Calculated properties

Task: estimate the PBE result for Sr2Co2O5 (Ima2).
Answer: spin moment of Co 2.42 μB and spin moment of O 0.33 μB
Measurements on Sr2Co2O5 (Ima2) find an ordered moment of 3.12 μB (for Co, give or take 0.13, the larger of two, on the octahedral site, at 10 K, by neutron diffraction, on a powder).

Task: estimate the r2SCAN result for MgAlO5P (P21/c).
Answer: mean Bader charge (Mg) 1.78 e, mean Bader charge (Al) 2.59 e, mean Bader charge (P) 3.92 e and mean Bader charge (O) -1.66 e

Q: What does r²SCAN+rVV10 with HSE06 band edges give for Cu on Ge's site in Cu2CdGeTe4 (I-42m) (remark: further charges may be stable)?
A: The unpaired electrons (charge -2) is 1.

Q: What does HSE06 give for a Rh-for-Mg substitution in melt-quenched amorphous Al–Mg–O (28.6 at.% Al, 14.3 at.% Mg and 57.1 at.% O) (remark: this method missed its lab check; a learned potential made the glass; often inside a band)?
A: The standard deviation over sites of the vertical level above valence band (charge +1 to +2) is 0.14 eV and the standard deviation over sites of the vertical level above valence band (charge 0 to -1) is 0.22 eV.

Task: estimate the r2SCAN result for W4Ta5 (I4/mmm) (remark: metallic, and in good metals electrons carry most of the heat).
Answer: bulk over shear modulus 3.61, longitudinal sound speed 4.37 km/s, transverse sound speed 1.96 km/s, mean sound speed 2.22 km/s, Debye temperature 257 K and minimum lattice thermal conductivity 0.70 W/(m K)

Task: estimate the r2SCAN result for Ga2SrGe2 (Pnma).
Answer: plasma frequency 2.00 eV, rms Fermi velocity 5.25 ×10⁵ m/s, resistivity times mean free path 68.7 ×10⁻¹⁶ Ω m², lowest plasma frequency 1.36 eV, highest plasma frequency 2.73 eV and resistivity times mean free path along best axis 40.9 ×10⁻¹⁶ Ω m²

Task: estimate the r²SCAN with spin–orbit coupling result for positive charge carriers (holes) in In3AsS3 (Cm) (remark: The undoped crystal's own electrons and holes change the coefficient by 10 μV/K or more up to 10¹⁹ per cm³ at 900 K, and the second set's often at heavier doping and lower temperature too. Those values hang on the gap, and on giving electrons and holes the same relaxation time. r2SCAN usually makes a gap too narrow. HSE06 gives these bands a gap of 1.25 eV).
Answer: Seebeck coefficient at 900 K (doping 1e+18 per cm³) 160 μV/K, Seebeck coefficient at 900 K (doping 1e+19 per cm³) 472 μV/K, Seebeck coefficient at 900 K (doping 1e+20 per cm³) 285 μV/K and Seebeck coefficient at 900 K (doping 1e+21 per cm³) 86 μV/K

Q: What does r²SCAN and r²SCAN+rVV10 give for NaBr·2H2O (P21/c)?
A: The static permittivity is 5.

Q: What does r²SCAN+rVV10 give for GaSbSe (Cm)?
A: The density is 5.095 g/cm³, the mean distance to the nearest neighbour is 2.514 Å, the lattice constant a is 15.58 Å, the lattice constant b is 3.906 Å, the lattice constant c is 6.315 Å and the β of the conventional cell is 113.4 °.

Q: What does PBEsol give for Pb2HfTiO6 (P4/mmm) (P4/mmm order with 67% unlike pairs)?
A: The energy relative to the Fm-3m order is 11.52 meV/atom.

Q: What does r2SCAN give for K4RaH6 (Cmcm)?
A: The electrons per atom (filled shells, K 3p) is 6.0, the band centre from the valence band top (filled shells, K 3p) is -12.95 eV, the electrons per atom (filled shells, H 1s) is 1.6 and the band centre from the valence band top (filled shells, H 1s) is -0.51 eV.

Q: What does r²SCAN+rVV10 give for AuAsTe (Pca21)?
A: The elastic constant (C11) is 30.0 GPa, the elastic constant (C12) is 20.8 GPa, the elastic constant (C13) is 30.6 GPa, the elastic constant (C22) is 149 GPa, the elastic constant (C23) is 24.6 GPa and the elastic constant (C33) is 121 GPa.

Q: What does r²SCAN+rVV10 give for In3Au3Pd2 (Pbam)?
A: The shear modulus is 25 GPa and the Young's modulus is 72 GPa.

Task: estimate the PBEsol result for SnMg2GeO4 (Cm).
Answer: hole mass (harmonic mean over directions) 0.640 m_e

Task: estimate the r²SCAN+U+rVV10 result for W5Li7O16 (Cm).
Answer: volume 11 Å³ per atom

Task: estimate the r²SCAN+rVV10 shifted to the HSE06 gap result for Te (R-3).
Answer: refractive index at long wavelengths 5.35, electronic permittivity 28.6, refractive index at 589 nm 4.85, birefringence at long wavelengths 1.536, birefringence at 589 nm 1.009 and onset of direct absorption at 1 per μm 1.03 eV
As measured, Te (P3121) has a refractive index of 4.8 (single crystal, at 10600 nm, light polarisation listed as parallel, [100] acoustic wave) and a size of the birefringence of 1.45 (single crystal). As measured, Te (P3221) has an electronic permittivity of 36 (along c, handbook value).

Q: What does MACE-MPA-0 (machine-learned potential) give for Ru2HgP (Cmcm) (remark: doubtful: it relaxed to a cell whose proportions differ from the given one's by over 8%)?
A: The lowest optical phonon at the zone centre (negative if imaginary) is 48.90 cm⁻¹.

Q: What does r²SCAN with spin–orbit coupling give for electrons in Ag3Hg2In3Te8 (P-4) (remark: The undoped crystal's own electrons and holes change the coefficient by 10 μV/K or more up to 10¹⁸ per cm³ at 600 K and up to 10¹⁹ at 900 K, and the second set's often at heavier doping and lower temperature too. Those values hang on the gap, and on giving electrons and holes the same relaxation time. r2SCAN usually makes a gap too narrow. HSE06 gives these bands a gap of 0.48 eV)?
A: The highest power factor over relaxation time (300 K) is 1.1 ×10¹⁰ W/(m K² s), the highest power factor over relaxation time (600 K) is 4.2 ×10¹⁰ W/(m K² s) and the highest power factor over relaxation time (900 K) is 9.2 ×10¹⁰ W/(m K² s).

Q: What does r²SCAN with spin–orbit coupling give for TaBaSe3 (P63/mmc) (remark: The undoped crystal's own electrons and holes change the coefficient by 10 μV/K or more up to 10²¹ per cm³ at 300 K, up to 10²¹ at 600 K and up to 10²¹ at 900 K, and the second set's often at heavier doping and lower temperature too. Those values, of which some even have their sign reversed, hang on the overlap, and on giving electrons and holes the same relaxation time. r2SCAN can close a real gap)?
A: The undoped conductivity over relaxation time (a, 300 K) is 43 ×10¹⁸ per Ω m s, the undoped conductivity over relaxation time (a, 600 K) is 43 ×10¹⁸ per Ω m s, the undoped conductivity over relaxation time (a, 900 K) is 42 ×10¹⁸ per Ω m s, the undoped conductivity over relaxation time (c, 300 K) is 210 ×10¹⁸ per Ω m s, the undoped conductivity over relaxation time (c, 600 K) is 200 ×10¹⁸ per Ω m s and the undoped conductivity over relaxation time (c, 900 K) is 190 ×10¹⁸ per Ω m s.

Task: estimate the r2SCAN result for CsAgB2F8 (R-3).
Answer: field gradient Vzz (Cs) 1.48 ×10²¹ V/m², field gradient's asymmetry (Cs) 0.00, quadrupole coupling size (Cs) 0.123 MHz, highest NQR line (Cs) 0.026 MHz, field gradient Vzz (Ag) 0.65 ×10²¹ V/m² and field gradient's asymmetry (Ag) 0.00

Q: What does rigid-ion Morse (force field) give for Ti2SrBaO6 (P4/mmm) (+1.6% biaxial strain in the (001) plane, other dimensions held)?
A: The energy relative to the unstrained cell is 6.971 meV/atom and the mean in-plane stress, positive in tension is 5.355 GPa.

Q: What does r2SCAN give for AlZnPtNi (F-43m)?
A: The mean Bader basin volume (Ni) is 13.4 Å³, the mean Bader basin volume (Pt) is 23.0 Å³, the mean Bader basin volume (Zn) is 10.4 Å³ and the mean Bader basin volume (Al) is 5.5 Å³.

Task: estimate the r²SCAN+rVV10 shifted to the HSE06 gap result for NpPb2Cs2S6 (C2/m).
Answer: calculated onset above band gap 0.24 eV, onset of direct absorption at 10 per μm 1.92 eV, direct absorption at 589 nm 18 per μm and efficiency of an ideal solar cell 0.5 μm thick by direct absorption 25.4 %

Q: What does HSE06 give for a neutral Bi-on-S antisite (site 2 of 3) in a sheet of Bi5SbS3Te6 (30-atom cell) (remark: doubtful: a missing or small moment may come from starting with too little spin, or none)?
A: The net spin moment of the cell is 0.000 μB and the largest spin moment on one atom is 0.000 μB.

Task: estimate the r²SCAN+rVV10 result for Ga2Hg2IBr (Pmc21).
Answer: calculated least direct gap 0.93 eV and calculated band gap with spin-orbit coupling 0.46 eV

Q: What does r2SCAN give for Ba5Si8O21 (Cc)?
A: The net moment is 0.0 μB per atom.

Q: What does r2SCAN give for PaCr2NaO8 (I-4m2)?
A: The electrons per atom (filled shells, O 2p) is 4.7 and the band centre from the valence band top (filled shells, O 2p) is -3.98 eV.

Q: What does r²SCAN+U+rVV10 give for SnMnPb2Br8 (P2/m)?
A: The mean Bader charge (Pb) is 1.21 e, the mean Bader charge (Mn) is 1.37 e, the mean Bader charge (Sn) is 1.23 e and the mean Bader charge (Br) is -0.63 e.

Task: estimate the r2SCAN result for Y12Fe3In2 (I4/mmm).
Answer: electrons outside the atoms per formula unit 1.09

Q: What does r2SCAN give for Ni4RhPt4 (I4/mmm)?
A: The states at the Fermi level per eV per atom of its element (Ni 3d) is 1.11, the states at the Fermi level per eV per atom of its element (Rh 4d) is 1.06 and the states at the Fermi level per eV per atom of its element (Pt 5d) is 0.58.

Q: What does HSE06 with spin–orbit coupling give for La3SnO6 (Cmc21)?
A: The undoped Seebeck coefficient (300 K) is 0 μV/K, the undoped Seebeck coefficient (600 K) is 1 μV/K and the undoped Seebeck coefficient (900 K) is 2 μV/K.

Task: estimate the r2SCAN result for BaGd2O4 (Fd-3m).
Answer: mean Bader charge (Ba) 1.53 e, mean Bader charge (Gd) 2.11 e and mean Bader charge (O) -1.43 e